| compound | space group | system | experiment | theory | result |
|---|---|---|---|---|---|
| MgHg2Zn2Te5 | Imm2 | - | - | HSE06 | cell length a 4.496 Å; unit cell dimension b 4.503 Å; c lattice constant 32.02 Å; crystallographic density Dx 6.117 g cm⁻³; mean nearest-neighbor separation 2.747 Å |
| HgCl2 (mercury dichloride) | Pnma | - | a = 12.735, b = 5.963, c = 4.325 Å (diffraction, on the paper's own axes) | r²SCAN-L | cell length a 12.913 Å; unit cell dimension b 6.031 Å; c lattice constant 4.348 Å |
| GeSi3 | P-4m2 | pressure: 2 GPa | - | r²SCAN | cell length a 3.857 Å; c lattice constant 5.447 Å; crystallographic density Dx 3.215 g cm⁻³; mean nearest-neighbor separation 2.353 Å; smallest first-neighbour distance of germanium 2.377 Å; distance from Ge to its farthest first-shell neighbor 2.377 Å |
| Zr4Pt4SnGeSi2 | Pm | - | - | HSE06 | cell length a 7.562 Å; unit cell dimension b 4.364 Å; c lattice constant 7.566 Å; crystallographic density Dx 9.826 g cm⁻³; mean nearest-neighbor separation 2.628 Å; mean separation ⟨d⟩ between platinum and its 8 closest neighbors 2.674 Å |